Simulation summary

Tl4Zn3F10 (I4/mmm)
functional: DFT-r2SCAN
energy above the hull (EAH): 0.0 meV/atom
cohesion energy: 3.56 eV atom⁻¹
crystal density: 7.76 g cm⁻³
formation energy per atom including spin-orbit coupling: -2.249 eV atom⁻¹

fluorite-type PtIn2, +2.4% biaxial strain in the (111) plane
functional: BLYP
V/N: 24.8 Å^3/atom
measured: unstrained PtIn2 (Fm-3m): volume 21.48 Å³/atom (diffraction)

KNa3(SeO3)2 (P-3)
functional: DFT-r2SCAN
K-site Vzz: -3.15 ×10²¹ V/m²
η of the EFG at K: 0.00
unsigned quadrupole coupling constant (QCC) of K: 4.60 MHz
highest pure quadrupole resonance frequency of potassium: 2.30 MHz
Se-site Vzz: -33.7 ×10²¹ V/m²
η of the EFG at Se: 0.00

zirconium monosilicide (ZrSi) (Cmmm)
functional: r²SCAN+rVV10
computed E_gap: 0.00 eV
measured: ZrSi (phase not stated): band gap 0 eV (metallic, no gap)

C5RuSe5 (C2/c), at 4 GPa
functional: M08-SO
computed E_gap: 3.50 eV

Co2Sn (Cmcm)
functional: PBEsol+DMFT at 600 K with a fixed double counting, paramagnetic
DMFT bandgap Eg in the PM phase: 0.0 eV
DMFT mass enhancement: 2.15
γ per formula unit (DMFT): 31.8 mJ/(mol K²)
largest instantaneous local magnetic moment along one axis from DMFT: 1.58 μB
DMFT long-time local moment along one axis in the paramagnetic state, maximum over sites: 0.90 μB

La10Si3Sb3 (P-62m)
functional: DFT-r2SCAN
net magnetic moment μ: 0.40 μB per atom

amorphous Ge47S53 (at.%)
functional: r²SCAN+rVV10
remark: a learned potential made the glass; this method failed its lab check; its conductivities tend to be low
harmonic Allen-Feldman heat conductivity at 300 K: 0.252 W/(m·K)
thermal diffusivity at 300 K: 0.162 mm²/s